Calculated properties

At the DFT (r2SCAN) level, KIO₃ (R3) shows a m* of holes parallel to the (001) plane of 1.7 m0 and an effective mass of holes in the c direction of 0.99 m0. According to r²SCAN with HSE06 band edges, Sn vacancy in Al2Sn(BO3)2F2 (I41/amd) (in the growth that favours it most) (remark: further charges may be stable) has an energy of formation for net charge -1 with the electron chemical potential at the VBM of 5.13 eV and an energy of formation for net charge -2 with the electron chemical potential at the VBM of 8.03 eV. According to PET-OMat-S (machine-learned potential), neutral antisite vanadium on the Ni sublattice in VNi₂Al (P4/mmm) (32-atom cell, from the pure elements) has a defect formation energy of 1.03 eV. According to DFT (LDA), KGeP (P3m1) has a bulk modulus B of 42 GPa. According to DFT (r2SCAN), Ca2Rh5GaGe2 (P4/mbm) has an ε2 at 3 eV excluding the intraband (Drude) term of 10 and an ε2 at 5 eV excluding the intraband (Drude) term of 9.0. At the DFT (r2SCAN) level, Ta₃S₂ (Aem2) (at 600 K) shows a median group velocity of heat-carrying phonons along the direction of lowest thermal conductivity of 1.7 km/s and a median heat-carrier lifetime in the least thermally conductive direction of 27 ps. At the DFT (r2SCAN) level, Sr5Ca4 (I4/mmm) shows a closest Ca–Ca contact distance of 3.92 Å and a closest Sr–Sr contact distance of 4.09 Å. According to DFT (r2SCAN), LaPdGe (P-6m2) has a mean atoms-in-molecules (AIM) basin volume for La of 21.8 Å3, a mean atoms-in-molecules (AIM) basin volume for Pd of 23.3 Å3 and a mean atoms-in-molecules (AIM) basin volume for Ge of 23.0 Å3. At the DFT (r2SCAN) level, Ru₂Si (C2/m) shows a density of states at the Fermi level of 0.61 per eV per atom. According to RS-DDH, weberite-type La₃TaO₇ (Cmcm) has a computed Eg^dir of 5.679 eV. Measurements on La3TaO7 (Cmcm) find a band gap of 4.6 eV (orthorhombic weberite). At the DFT (r2SCAN) level, La₃O₄F (R-3m) shows a net magnetization of 0.00 μB per atom. At the r²SCAN shifted to the HSE06 gap level, RbSrAlF6 (Imma) shows a static refractive index n(0) of 1.40, an ε∞ of 1.97, a 589 nm refractive index of 1.41, a birefringence in the long-wavelength limit of 0.004, a birefringence at 589 nm of 0.004 and a νd of 120. At the DFT (r2SCAN) level, Rh₂Ge (Fm-3m) shows an ε2 at 0.5 eV excluding the intraband (Drude) term of 28, an ε2 at 0.75 eV excluding the intraband (Drude) term of 17, an ε2 at 1 eV excluding the intraband (Drude) term of 14, an ε2 at 1.25 eV excluding the intraband (Drude) term of 12, an ε2 at 1.5 eV excluding the intraband (Drude) term of 12 and an ε2 at 2 eV excluding the intraband (Drude) term of 8.7. At the DFT-PBEsol level, LiCdInTe₂Se (P1) shows an atomic volume of 30.5 Å3/atom. According to hybrid DFT (HSE06), InGa₃P₃Sb (P3m1) has a computed Eg^dir of 0.223 eV. At the HISS level, KBiS2 (P-3m1) shows an atomic volume of 27.2 Å3/atom. Experimentally, KBiS2 (R-3m) has a volume of 27.18 Å³/atom (293 K, diffraction). According to rVV10, Sb2O3 (P21/c) has a lowest zone-centre optic mode frequency (negative when imaginary) of 35.10 1/cm. At the r²SCAN and r²SCAN+rVV10 level, Sr₄BiNTe (I4mm) (remark: signs depend on the cell's orientation) shows an electro-optic coefficient r13 of 2.83 pm/V, an electro-optic coefficient r33 of 0.51 pm/V and an electro-optic coefficient r51 of 0.28 pm/V. According to r²SCAN+rVV10, Bi4Te3Se3 (R3m) has a shear modulus G of 19.2 GPa, a modulus of elasticity of 47.9 GPa, a Poisson ratio of 0.25, a mass density of 7.56 g/cm³, a bulk modulus under hydrostatic loading of 28.7 GPa and a universal anisotropy of 1.6. According to DFT (r2SCAN), Ba₄SrBi₃O₁₂ (Im-3m) has a ħω_p (intraband, unscreened) of 1.82 eV, a lowest plasmon frequency of 0.83 eV, an interband threshold energy Eib of 2.66 eV, a photon-energy span of the clear window above the plasmon of 1.83 eV, a solar absorptance of an opaque sample of 84 % and a T_vis of a 10 nm film of 91 %. At the DFT (r2SCAN) level, HfNi₂Zn (P6₃/mmc) shows a real part of the dielectric constant at a wavelength of 633 nm of -4.7 and an ε2 at 633 nm of 16. At the DFT (r2SCAN) level, La₂CoAu (R-3m) shows a R(450 nm) of 62 %, a R(550 nm) of 65 %, a R(633 nm) of 62 % and a R(650 nm) of 63 %. At the HISS+SOC level, La₄Cr₄SeS (C2/m) (remark: not the ground state; doubtful) shows an atomic volume of 23.9 Å3/atom. According to DFT (r2SCAN), Sr₅Pt₂In (I4/mcm) has a shear modulus G of 17.4 GPa, a modulus of elasticity of 44.5 GPa, a Poisson ratio of 0.28, a mass density of 5.93 g/cm³, a bulk modulus under hydrostatic loading of 33.5 GPa and a universal anisotropy of 0.42. At the DFT (r2SCAN) level, Ag₈RuV₇F₄₈ (R-3) shows a bulk modulus B of 17 GPa. According to r²SCAN+rVV10, cubic VH₂(110) on tetragonal Ba₂ZnN₂(110) (remark: this method failed a lab check: work of separation) has a work of separation W_sep of 1.64 J/m2. According to evGW@r²SCAN, cubic SrTiO₃ (Pm-3m) (-2.4% biaxial strain in the (111) plane) has a computed band gap of 4.26 eV. Experiment gives unstrained SrTiO3 (Pm-3m) a band gap of 3.2 eV (powder, photoelectrochemical photocurrent spectrum). At the hybrid DFT (HSE06) level, WSe₆ICl₆ (P-1) shows an ε∞ of 5.55, an optical refractive index of 2.36, a double refraction of 0.412, a sub-bandgap reflectance of 0.163 and an αe of 56.0 Å³ per formula unit. According to PBEsol+DMFT, Co₂N (Pnnm) has a maximum PM-phase persistent d-shell moment of 0.302 μB, a largest instantaneous d-electron local moment of 1.548 μB and a quasiparticle mass enhancement of 1.648. According to r²SCAN+U, at the ground state's structure, Ca₃Y₂Si₃O₁₂ (I4₁/acd) has an estimated energy separation from the Ce³⁺ 5d state to the conduction band minimum of 0.54 eV. At the DFT (r2SCAN) level, SrNiRhP₂ (I-4m2) shows a Ni NQCC (absolute value) of 8.66 MHz, a highest-frequency Ni NQR line of 4.33 MHz, a main component Vzz of the EFG tensor at Rh of 2.34 ×10²¹ V/m², a η of the EFG at Rh of 0.00, a main component Vzz of the EFG tensor at P of 0.25 ×10²¹ V/m² and a η of the EFG at P of 0.32. At the DFT (r2SCAN) level, YbNi2Sn (Fm-3m) shows an atomic volume of 16.3 Å3/atom. As measured, it has a volume of 16.04 Å³/atom (diffraction).